Within r2SCAN, CoInTiS3 [P21/m] is found to have a Θ$_{CW}$ of -370 K.

Within r2SCAN+U+rVV10, GaCrF$_{3}$ [P$\bar{1}$] is found to have a Θ$_{CW}$ of -1110 K.

Sc$_{4}$CP [C2/c] was studied in r2SCAN, where its Θ$_{CW}$ equals 58 K.

As measured, NiGa2S4 (P-3m1) has a Curie-Weiss temperature of -80 K (from the magnetic susceptibility). NiGa$_{2}$S$_{4}$ [P$\bar{3}$m1] was studied in r2SCAN+rVV10, where its Θ$_{CW}$ equals -36 K.